Simulation summary

We ran PBE0 on orthorhombic LuFeO3 (Pnma) (on the r2SCAN+U structure) and found that its computed band gap Eg is 4.46 eV. In experiments on LuFeO3 (Pnma), the optical gap is 2.06 eV (orthorhombic perovskite, powder, UV-visible absorbance).
When monoclinic La₄S₄TeSe (C2/m, no. 12) is calculated with HSE06 hybrid DFT, the computed band gap Eg is 2.85 eV.
When MnP2S6 (C2) is calculated with HSE06 hybrid DFT, the computed band gap Eg is 1.14 eV.
When tetragonal Eu₄CmS₅ (I4/mmm, no. 139) is calculated with HSE06 hybrid DFT, the computed band gap Eg is 0.00 eV.
When tetragonal AlTlLi₂Se₄ (I4̄, no. 82) is calculated with HSE06 hybrid DFT, the computed band gap Eg is 2.44 eV.
We ran r2SCAN meta-GGA on rhombohedral GaPd₆ (R3̄m, no. 166) and found that its computed band gap Eg is 0.00 eV.
We ran B3LYP on InP and found that its computed band gap Eg is 1.28 eV. When it is measured, the band gap is 1.34 eV (zinc blende, 300 K).
When tetragonal CuBaSF (P4/nmm, no. 129) (on the r2SCAN structure) is calculated with HSE06 hybrid DFT, the computed band gap Eg is 2.76 eV. In experiments on it, the band gap is 3.2 eV (optical measurement).
When monoclinic AuRbSiS₃ (C2/m, no. 12) is calculated with HSE06 hybrid DFT, the computed band gap Eg is 2.69 eV.
We ran HSEsol on monoclinic PbLi₂O₃ (C2/c, no. 15) and found that its computed band gap Eg is 2.33 eV.
When BaGa(BO3)F2 (P63/m) is calculated with GW (G0W0@r²SCAN), the computed band gap Eg is 8.61 eV.
We ran HSE06 hybrid DFT on MnP-type ZrTe (Pnma, no. 62) and found that its computed band gap Eg is 0.00 eV.
When monoclinic NiC₂N₂SeS (Cm, no. 8) (+1.5% uniaxial strain along [010]) is calculated with PBEsol+DMFT, the computed band gap Eg is 2.58 eV.
We ran r²SCAN-L on TaW4Cr4 (I4/mmm) (at 12 GPa) and found that its computed band gap Eg is 0.00 eV.
We ran HSE06 hybrid DFT on a (112̄0) slab of rhombohedral NiLaSi₂ (R3̄m, no. 166) (7.8 Å film) and found that its computed band gap Eg is 0.00 eV.
When tetragonal Pb₃CaCl₄F₄ (P4mm, no. 99) is calculated with HSE06 hybrid DFT, the computed band gap Eg is 4.78 eV.
We ran r2SCAN meta-GGA on rhombohedral MgCu₃K₂F₁₂ (R3̄m, no. 166) and found that its computed band gap Eg is 0.00 eV.
We ran HSE06 hybrid DFT on monoclinic NpY₂Rb₃Se₆ (C2/m, no. 12) and found that its computed band gap Eg is 2.14 eV.
When triclinic MnBa₂TlCl₈ (P1̄, no. 2) is calculated with r²SCAN+U+rVV10, the computed band gap Eg is 0.93 eV.
When a (010) slab of orthorhombic Ga₂Zn₅La (Immm, no. 71) (14.1 Å film) is calculated with r2SCAN meta-GGA, the computed band gap Eg is 0.00 eV.
When triclinic C₄H₁₀Cl₃N₂O₂U (P1̄, no. 2) is calculated with HSE06 hybrid DFT, the computed band gap Eg is 3.09 eV.
We ran GGA-PBEsol on orthorhombic NbKS₃ (Amm2, no. 38) (-2.4% uniaxial strain along [001]) and found that its computed band gap Eg is 0.00 eV.
When monoclinic Al₁₀Si₂O₁₉ (Pm, no. 6) is calculated with HSE06 hybrid DFT, the computed band gap Eg is 5.79 eV.
When B1 CsCl is calculated with HSE06 hybrid DFT, the computed band gap Eg is 6.25 eV. Measurements on CsCl (Pm-3m) find a band gap of 8.1 eV.